Comparing methods with experiment: lattice constant c

rhombohedral SrUO4. Calculations give 18.38 Å with HSE06, 18.55 Å with r2SCAN and 18.47 Å with PBEsol. In the lab it is 18.37 Å.

NaHg2 (P6/mmm). Calculations give 3.152 Å with PBEsol and 3.339 Å with PBE. In the lab it is 3.23 Å (modified AlB2 type) and 3.23 Å (diffraction).

NdNi2Si2 (I4/mmm). Calculations give 9.606 Å with PBEsol. In the lab it is 9.577 Å (diffraction) and 9.598 Å (diffraction).

Rh2MoO6 (P42/mnm). Calculations give 9.075 Å with r2SCAN. In the lab it is 9.063 Å (diffraction).

La3Ta2N6 (I4/mmm). Calculations give 20.18 Å with r2SCAN. In the lab it is 20.451 Å (293 K, diffraction).

TaAs (I41md). Calculations give 11.75 Å with PBE, 11.54 Å with LDA, 11.6 Å with PBEsol and 11.74 Å with r2SCAN. In the lab it is 11.656 Å (body-centred tetragonal, earlier structural studies).

TiAu4 (I4/m). Calculations give 3.959 Å with PBEsol, 3.972 Å with r2SCAN, 4.004 Å with PBE and 3.928 Å with LDA. In the lab it is 3.976 Å (X-ray diffraction) and 3.975 Å (D1a).

defect chalcopyrite MgGa2Se4. Calculations give 10.73 Å with PBEsol and 10.8 Å with r2SCAN. In the lab it is 10.726 Å (defect chalcopyrite-like, tetragonal, single crystal, 300 K, single-crystal XRD).

BaPdSi3 (I4mm). Calculations give 10.27 Å with r2SCAN. In the lab it is 10.186 Å (X-ray powder diffraction).

FePt2Ni (P4/mmm). Calculations give 3.638 Å with r2SCAN, 3.632 Å with PBEsol and 3.684 Å with PBE. Measurements give 3.635 Å (ferronickelplatinum).

KAuF4 (I4/mcm). Calculations give 11.45 Å with HSE06, 11.35 Å with PBEsol and 11.5 Å with PBE. In the lab it is 11.38 Å (KBrF4 type, X-ray powder diffraction).

BaCdSb2 (I4/mmm). Calculations give 23.96 Å with PBEsol and 24.83 Å with PBE. In the lab it is 24.16 Å (SrZnBi2 type, single crystal, X-ray diffraction).

hexagonal perovskite RbCoCl3 (P63/mmc). Calculations give 6.04 Å with HSE06. Measurements give 5.996 Å (hexagonal, CsNiCl3 type, single crystal, single-crystal X-ray diffraction), 5.999 Å (297 K, neutron powder diffraction) and 5.951 Å (1.5 K, neutron powder diffraction).

ScRhGe (P-62m). Calculations give 3.84 Å with r2SCAN. In the lab it is 3.794 Å.

Bi2Ge3O9 (P63/m). Calculations give 9.823 Å with LDA, 9.953 Å with optB86b-vdW, 10.2 Å with PBE, 9.799 Å with HSE06+D3, 9.979 Å with PBEsol, 10.39 Å with revPBE, 9.83 Å with r²SCAN+D3 and 9.829 Å with r²SCAN+D3(BJ). Measurements give 9.786 Å (diffraction).

LiRhF6 (R-3). Calculations give 13.47 Å with r2SCAN and 13.61 Å with PBE. Measurements give 13.559 Å (299 K, synchrotron powder XRD).